Computed values

Task: estimate the PBEsol result for Be (space group P63/mmc).
Answer: 300 K lattice-scattering resistivity along c 4.238 μΩ-cm and e-ph coupling constant 0.166
In the lab, it shows a resistivity of 3.57 μΩ cm (along c, 298 K) and an electron–phonon coupling constant of 0.23 (by McMillan's formula).

Q: What does r²SCAN+rVV10 give for SrCu2Ga (space group R-3m)?
A: The mean atomic volume is 20.4 Å3/atom.
In experiments on it, the volume is 20.96 Å³/atom (diffraction).